{"compound": "hexagonal Lu3NiGa2Zn3", "space_group": "No. 189", "method": "PBEsol+DMFT", "electronic specific heat coefficient [mJ/(mol K²)]": 14.130}
{"compound": "cubic RhCo7", "space_group": "No. 225", "system": "(001) biaxial strain, ε_∥ = +4.5%, ε_⊥ = 0", "method": "PBEsol+DMFT", "electronic specific heat coefficient [mJ/(mol K²)]": 168.32}
{"compound": "Co4Ga3Al", "space_group": "R-3m", "method": "PBEsol+DMFT", "electronic specific heat coefficient [mJ/(mol K²)]": 13.016}
{"compound": "Ni2Si", "system": "(100) film, about 8 Å thick, with Co for the outermost Ni", "method": "PBEsol+DMFT", "electronic specific heat coefficient [mJ/(mol K²)]": 6.018}
{"compound": "monoclinic Ru2Co3(100) slab", "space_group": "No. 12", "system": "3.6 Å thin film", "method": "PBEsol+DMFT", "electronic specific heat coefficient [mJ/(mol K²)]": 170.95}
{"compound": "hexagonal Mo3N", "space_group": "No. 182", "method": "PBEsol+DMFT", "electronic specific heat coefficient [mJ/(mol K²)]": 7.668}
{"compound": "monoclinic NiGeP3(010) slab", "space_group": "No. 9", "system": "5.3 Å thin film", "method": "PBEsol+DMFT", "electronic specific heat coefficient [mJ/(mol K²)]": 7.930}
{"compound": "tetragonal Nb2Ir2In", "space_group": "No. 127", "method": "PBEsol+DMFT", "electronic specific heat coefficient [mJ/(mol K²)]": 6.625}
{"compound": "tetragonal Ti2CoZn", "space_group": "No. 123", "method": "PBEsol+DMFT", "electronic specific heat coefficient [mJ/(mol K²)]": 11.352}
{"compound": "tetragonal Nb2W", "space_group": "No. 139", "method": "PBEsol+DMFT", "electronic specific heat coefficient [mJ/(mol K²)]": 7.728}
{"compound": "VW", "space_group": "P4/nmm", "system": "(100) surface, 9.2 Å film", "method": "PBEsol+DMFT", "electronic specific heat coefficient [mJ/(mol K²)]": 6.572}
{"compound": "monoclinic PdNi2Sn4", "space_group": "No. 12", "method": "PBEsol+DMFT", "electronic specific heat coefficient [mJ/(mol K²)]": 6.489}
{"compound": "orthorhombic SrTiNiAs2", "space_group": "No. 22", "method": "PBEsol+DMFT", "electronic specific heat coefficient [mJ/(mol K²)]": 2.055}
{"compound": "cubic VCr3Ru4", "space_group": "No. 229", "method": "PBEsol+DMFT", "electronic specific heat coefficient [mJ/(mol K²)]": 92.00}
{"compound": "tetragonal Ti2Ni3", "space_group": "No. 139", "method": "PBEsol+DMFT", "electronic specific heat coefficient [mJ/(mol K²)]": 9.315}
{"compound": "ThCr2Si2-type BaPd2As2", "space_group": "I4/mmm", "method": "PBEsol+DMFT", "electronic specific heat coefficient [mJ/(mol K²)]": 4.855, "lab value": "Sommerfeld coefficient = 6.1 mJ/(mol K²) (by heat capacity, on single crystals)"}
{"compound": "tetragonal YMnSiN(100) slab", "space_group": "No. 129", "system": "3.6 Å thin film", "method": "PBEsol+DMFT", "electronic specific heat coefficient [mJ/(mol K²)]": 25.164}
{"compound": "monoclinic Ti4CoAl3", "space_group": "No. 8", "method": "PBEsol+DMFT", "electronic specific heat coefficient [mJ/(mol K²)]": 22.112}
{"compound": "monoclinic Zr2Mo2CN", "space_group": "No. 10", "method": "PBEsol+DMFT", "electronic specific heat coefficient [mJ/(mol K²)]": 6.660}
{"compound": "SrPdAuAsSb", "space_group": "P4/nmm", "method": "PBEsol+DMFT", "electronic specific heat coefficient [mJ/(mol K²)]": 3.355}
{"compound": "Ta3W2V", "space_group": "P4/mmm", "method": "PBEsol+DMFT", "electronic specific heat coefficient [mJ/(mol K²)]": 17.298}
{"compound": "orthorhombic NbW", "space_group": "No. 65", "method": "PBEsol+DMFT", "electronic specific heat coefficient [mJ/(mol K²)]": 2.790}
{"compound": "tetragonal ScCo2Sn", "space_group": "No. 123", "system": "ordered, space group P4/mmm, 33% unlike pairs", "method": "PBEsol+DMFT", "electronic specific heat coefficient [mJ/(mol K²)]": 9.528}
{"compound": "rhombohedral IrRh2In4(10-11) slab", "space_group": "No. 166", "system": "3.8 Å thin film", "method": "PBEsol+DMFT", "electronic specific heat coefficient [mJ/(mol K²)]": 15.925}
{"compound": "tetragonal LaNiSiN", "space_group": "No. 129", "method": "PBEsol+DMFT", "electronic specific heat coefficient [mJ/(mol K²)]": 4.436}
{"compound": "trigonal TiTa2Nb3N6", "space_group": "No. 156", "method": "PBEsol+DMFT", "electronic specific heat coefficient [mJ/(mol K²)]": 7.64}
{"compound": "monoclinic MoTiTe4", "space_group": "No. 10", "method": "PBEsol+DMFT", "electronic specific heat coefficient [mJ/(mol K²)]": 15.030}
{"compound": "monoclinic LaCoBC", "space_group": "No. 9", "method": "PBEsol+DMFT", "electronic specific heat coefficient [mJ/(mol K²)]": 6.712}
{"compound": "hexagonal Mg2RuAl", "space_group": "No. 194", "method": "PBEsol+DMFT", "electronic specific heat coefficient [mJ/(mol K²)]": 3.980}
{"compound": "trigonal VMo2Se2Te4", "space_group": "No. 156", "system": "keeping the HfMo2Se2Te4 lattice", "method": "PBEsol+DMFT", "electronic specific heat coefficient [mJ/(mol K²)]": 28.737}
{"compound": "Ta4NbC4", "space_group": "I4/m", "system": "(001) surface, 4.4 Å film", "method": "PBEsol+DMFT", "electronic specific heat coefficient [mJ/(mol K²)]": 11.763}
{"compound": "tetragonal rhodium aluminide (RhAl)", "space_group": "No. 123", "system": "keeping the AgAl lattice", "method": "PBEsol+DMFT", "electronic specific heat coefficient [mJ/(mol K²)]": 3.472}